Ba1 Hf1 N2 [I-42d, No. 122], lattice fixed to that of BaTiN2 by DFT (PBEsol) => computed smallest direct gap 2.409 eV [experimental value: unstrained Ba1 Hf1 N2 (P4/nmm): smallest direct gap = 2.18 eV (298 K, diffuse reflectance)]
HfPt4S2Se8 [Cm], sheet, 1 layer by HSEsol => computed smallest direct gap 1.576 eV
Cd3 Mg1 S2 Se2 [R3m, No. 160] by PBEsol+D3(BJ) => computed smallest direct gap 1.008 eV
As1 Bi2 O8 V1 [I-4, No. 82] by r2SCAN0 => computed smallest direct gap 4.625 eV, median energy of the optical transitions 8.729 eV
S4 Sn1 Te1 [P-1, No. 2], +1% (100) biaxial strain, out-of-plane dimension fixed by GW (G0W0@r2SCAN) => computed smallest direct gap 1.619 eV
Au1 Cs1 Se2 [P4/mbm, No. 127] by GW (G0W0@r2SCAN) => computed smallest direct gap 2.619 eV
N2 O3 Zr3 [Cmcm, No. 63] by HSE06 hybrid DFT => computed smallest direct gap 4.205 eV
Al4O4I3Br [Cm] by HSE06+D3(BJ) => computed smallest direct gap 3.016 eV, hole mass (harmonic mean over directions) 0.418 m_e
Sr2Lu2Cu2Se3S3 [Cm], +1.5% uniaxial strain along [010] by PBEsol+D3(BJ) => computed smallest direct gap 1.317 eV
Hf1 S3 Se1 Ti1 [Cm, No. 8], [001]–[010] shear strain: +3.6% by GW (G0W0@HSE06) => computed smallest direct gap 1.147 eV
Cu2 O4 Sc1 Y1 [P-3m1, No. 164] by HSE06 hybrid DFT => computed smallest direct gap 3.829 eV
Mg2YSbO6 [R3], +3.6% shear strain between [0001] and [1-100] by TASK => computed smallest direct gap 5.655 eV
Bi2 Ge1 Te4 [R-3m, No. 166], (10-10) plane strained biaxially by +1% by HSE06 hybrid DFT => computed smallest direct gap 1.124 eV, hole mass (harmonic mean over directions) 0.236 m_e [experimental value: unstrained Bi2 Ge1 Te4 (R-3m): band gap = 0.2 eV]
SrH2PbO2BrCl [Cm], +2% uniaxial strain along [100] by r2SCANh => computed smallest direct gap 4.407 eV
hexagonal zinc selenide, under uniaxial strain of +2% in the [1-100] direction by DFT (PBEsol) => computed smallest direct gap 1.210 eV [experimental value: unstrained ZnSe (wurtzite, P63mc): band gap = 2.8 eV (300 K, direct)]
Cd1 O5 Pb1 Zr1 [P-1, No. 2] by MN15-L => computed smallest direct gap 2.049 eV
MgGeP2 [I-42d] by LC-ωPBE+SOC => computed smallest direct gap 6.316 eV [experimental value: MgGeP2 (sphalerite, F-43m): band gap = 2.0 eV]
Cs1 Na2 Rb1 S2 [P4mm, No. 99] by r2SCAN+D4 => computed smallest direct gap 3.100 eV
Cd2 Mg1 Te5 Zn2 [R3m, No. 160] by evGW0@r2SCAN => computed smallest direct gap 2.001 eV
rock-salt tin telluride [Fm-3m, No. 225] by M06-2X => computed smallest direct gap 2.253 eV, median energy of the optical transitions 3.753 eV [experimental value: band gap = 0.18 eV (rock salt)]
Al1 In1 Se3 [C2/m, No. 12], at 3 GPa by r2SCAN0 => computed smallest direct gap 2.373 eV
Cl6 K1 Na2 Y1 [R3, No. 146], +3% (0001) biaxial strain, out-of-plane dimension fixed by MN12-SX => computed smallest direct gap 5.978 eV
Al2 Rb2 S1 Se3 [P1, No. 1] by DD-RSH-CAM => computed smallest direct gap 4.784 eV
CuPt-ordered Ga2PAs [R3m, No. 160], (0001) plane strained biaxially by +1% by TPSSh => computed smallest direct gap 1.610 eV [experimental value: GaP0.5As0.5 (alloy, F-43m): smallest direct gap = 2.04 eV (polycrystal, 1e+17 carriers per cm³, 300 K, electroreflectance)]
Ga2 I6 Sn1 [R3, No. 146] by B3PW91 => computed smallest direct gap 3.042 eV
Li3VO4 (lithium orthovanadate) [P2/c, No. 13] by WC => computed smallest direct gap 2.410 eV [experimental value: Li3VO4 (Pmn21): optical gap = 3.87 eV (single crystal, UV-visible transmission edge)]
Al2 In3 P2 Sb3 [R3m, No. 160], (0001) plane strained biaxially by +3% by PBEsol0 => computed smallest direct gap 0.953 eV, energy relative to the unstrained cell 19.55 meV/atom, mean in-plane stress, positive in tension 3.564 GPa
Cd1 K2 Si1 Te4 [I-42m, No. 121], [110]–[001] shear strain: +1.2% by HSE06 hybrid DFT => computed smallest direct gap 1.871 eV
TlBiTe2 (thallium bismuth telluride) [R3m, No. 160] by BLYP => computed smallest direct gap 0.890 eV
Rb2TeCl4Br2 [I4/mmm], +1.6% uniaxial strain along [110], other dimensions held by HSE06 hybrid DFT => computed smallest direct gap 3.342 eV, hole mass (harmonic mean over directions) 1.412 m_e
CuCaAlSe3 [Cm] by B3LYP => computed smallest direct gap 2.228 eV
Sb2 Si1 Zn1 [I-42d, No. 122] by GLLB-SC => computed smallest direct gap 1.013 eV